Q: What does r2SCAN give for the (10-10) facet of rhombohedral PdTe (palladium monotelluride) (R3m) (Pd termination above 2 Te (out of 3 Te) and 2 Pd)?
A: The electron work function is 4.95 eV.

Task: estimate the r2SCAN result for the (001) facet of tetragonal CeRu₂Si₂ (I4/mmm) (Ce termination above Si).
Answer: electron work function 2.17 eV

Q: What does r2SCAN give for the (10-11) surface of MnBe2 (P63/mmc) (ending in half a plane of Be over 2 Be)?
A: The electron work function is 4.55 eV.

Task: estimate the r2SCAN+D3(BJ)+SOC result for the (0001) facet of Ni3Ti-type ZrPt₃ (slab thickness = 11.5 Å).
Answer: electron work function 5.02 eV

As measured, Y2C (R-3m) has a work function of 2.9 eV (polycrystal, photoelectron spectroscopy).
Q: What does r2SCAN+D4 give for the (10-17) facet of anti-CdCl2-type diyttrium carbide?
A: The electron work function is 2.86 eV.

As measured, Pt (Fm-3m) has a work function of 5.65 eV (photoelectric effect and contact potential difference).
Q: What does TM give for the (311) facet of face-centered cubic platinum (slab thickness = 9.5 Å)?
A: The electron work function is 5.51 eV.

Task: estimate the r2SCAN result for the (001) surface of TiBi2 (Fddd) (ending in 2 Bi over Bi).
Answer: electron work function 4.49 eV

Task: estimate the r2SCAN result for the (101) facet of paolovite (Pd₂Sn).
Answer: electron work function 4.62 eV

Q: What does r2SCAN give for the (101) facet of tetragonal CuAuSn (I4/mmm) (Cu termination above Sn)?
A: The electron work function is 4.38 eV.

Q: What does r2SCAN+SOC give for the (001) facet of beta-Mn-type Mo₃Al₂C (slab thickness = 3.4 Å)?
A: The electron work function is 4.17 eV.

Q: What does r2SCAN give for the (111) surface of L12 YPd3 (Pm-3m) (ending in YPd3 over YPd3)?
A: The electron work function is 4.00 eV.

Q: What does r2SCAN+rVV10 give for the (001) facet of orthorhombic SrNi₂Si (Pmmn) (treated as non-magnetic)?
A: The electron work function is 2.21 eV.

Task: estimate the r2SCAN result for the (11-26) facet of rhombohedral Zr₂MnFe₃ (R-3m).
Answer: electron work function 3.67 eV

Task: estimate the PBEsol result for the (110) facet of tetragonal AgCu₉ (P4/mmm) (slab thickness = 7.3 Å).
Answer: electron work function 4.71 eV

Task: estimate the r2SCAN result for the (10-11) facet of rhombohedral Y₂Ir₃Al (R-3m) (a half-occupied layer of Ir termination above Y).
Answer: electron work function 3.13 eV

Q: What does r2SCAN+SOC give for the (11-20) surface of IrRh2Pt (R-3m) (5.4 Å film)?
A: The electron work function is 5.00 eV.

Q: What does r2SCAN+rVV10 give for the (100) facet of orthorhombic Zr₃Fe (Cmcm) (slab thickness = 8.1 Å)?
A: The electron work function is 3.34 eV.

Task: estimate the r2SCAN result for the (111) facet of B2 NiGa (Pm-3m) (Ni termination above Ga).
Answer: electron work function 4.55 eV

Task: estimate the r2SCAN result for the (100) facet of tetragonal V₅As₃ (I4/mcm) (V termination above As).
Answer: electron work function 3.30 eV

Task: estimate the r2SCAN result for the (100) facet of monoclinic Zr₂Nb₂C₃ (C2/m) (C termination above Zr).
Answer: electron work function 5.56 eV

Task: estimate the r2SCAN result for the (001) facet of monoclinic Fe₅CoGe₆ (P2/m) (Ge termination above FeCo).
Answer: electron work function 4.54 eV

Q: What does r2SCAN give for the (001) facet of tetragonal PuSn₂ (I4₁/amd) (Sn termination above Pu)?
A: The electron work function is 3.45 eV.

Q: What does r2SCAN give for the (102) facet of monoclinic Sc₃ZrN₃ (C2/m)?
A: The electron work function is 2.60 eV.

Task: estimate the r2SCAN result for the (100) facet of monoclinic Ca₃YTi₄O₁₂ (Pm) (2 O termination above O).
Answer: electron work function 2.95 eV